DFT results

At the r²SCAN+U level, Sr2CoFeO6 in Cmmm, orthorhombic shows an avg. Bader charge (Sr) of 1.64 e, an avg. Bader charge (Co) of 1.76 e, an avg. Bader charge (Fe) of 1.96 e and an avg. Bader charge (O) of -1.16 e.
At the HSE06 + SOC level, electrons as charge carriers in BiAsTe3 in P2_1/m, monoclinic shows a thermopower at 900 K for a doping level of 1e+18 cm⁻³ of -91 μV/K, a thermopower at 900 K for a doping level of 1e+19 cm⁻³ of -144 μV/K, a thermopower at 900 K for a doping level of 1e+20 cm⁻³ of -210 μV/K and a thermopower at 900 K for a doping level of 1e+21 cm⁻³ of -59 μV/K.
At the r²SCAN+rVV10 level, tantalum disulfide in R-3m, rhombohedral shows an unscreened Drude plasma energy of 4.68 eV, a lowest unscreened intraband plasma energy over electric-field directions of 1.40 eV, an energy of the lowest-lying plasmon of 21.69 eV, a localized surface plasmon resonance quality factor −ε1/ε2 at 633 nm of 0.15 and an opaque-surface solar absorptance α_sol of 55 %. In the lab, TaS2 (P63/mmc) shows a plasma energy of 2.98 eV (single crystal, in the basal plane, in-plane reflectivity).
At the r²SCAN + SOC level, ordered Mg0.2Hg0.4Cd0.4Te in I-4m2, tetragonal (remark: The undoped crystal's own electrons and holes change the coefficient by 10 μV/K or more up to 10¹⁸ per cm³ at 600 K and up to 10¹⁹ at 900 K, and the second set's often at heavier doping and lower temperature too. Those values, of which some even have their sign reversed, hang on the gap, and on giving electrons and holes the same relaxation time. r2SCAN usually makes a gap too narrow. HSE06 gives these bands a gap of 0.77 eV) shows an intrinsic Seebeck coefficient along the a axis at 300 K of -594 μV/K, an intrinsic Seebeck coefficient along the a axis at 600 K of -288 μV/K, an intrinsic Seebeck coefficient along the a axis at 900 K of -186 μV/K, a thermopower S (undoped, c direction, 300 K) of -681 μV/K, a thermopower S (undoped, c direction, 600 K) of -375 μV/K and a thermopower S (undoped, c direction, 900 K) of -270 μV/K.
According to r2SCAN meta-GGA, NbO(AsO4) in P4/n, tetragonal has a compression modulus of 59 GPa.
According to r2SCAN meta-GGA, a neutral Sr vacancy (VSr) (site 3 of 3) in Sr5Ca2 in C2/m, monoclinic (28-atom cell) has an average outward displacement of the defect's nearest neighbors of -0.028 Å and a largest displacement magnitude among host-lattice atoms of 0.177 Å.
According to RPA+ on r²SCAN's orbitals, a neutral F vacancy (VF) in lithium fluoride (charge state 0, unpaired electrons: 1) (remark: not checked against measurements) has an energy of formation taking half the total energy of an isolated F2 molecule as the reference of 7.55 eV.
According to HSE06 hybrid DFT, ordered Zr0.5Ti0.5RhSb in Pm, monoclinic has a calculated band gap Eg of 1.5 eV.
At the r2SCAN meta-GGA level, ZnIn2Ga2 in R-3m, rhombohedral shows an occupation n_3d per Zn atom of 10, an EF-referenced center of mass of the occupied Zn 3d partial DOS of -7.66 eV, an occupation n_5s per In atom of 1.3, an EF-referenced center of mass of the occupied In 5s partial DOS of -4.50 eV, an occupation n_5p per In atom of 1.7 and an EF-referenced center of mass of the occupied In 5p partial DOS of -4.09 eV.
At the LAK level, Ba3FeSn2O9 in P-3m1, trigonal (+1.6% uniaxial strain along [11-20]) shows a N(E) within ~0.4 eV of EF of 0.153 states/eV per atom, a degree of spin polarisation around EF of 53.80 % and a maximum local spin moment of 3.637 Bohr magnetons.
According to r2SCAN meta-GGA, Sc5Hf in Amm2 has a Hf atomic magnetic moment μ(Hf) of 0.06 Bohr magnetons.
According to r²SCAN+U, Ca2MnO3(PO4) in Cm, monoclinic has a hole eff. mass (5° from a) of 28 m_e, a hole effective mass along b of 29 m_e and a hole effective mass at 5° from the normal to the ab plane of 48 m_e.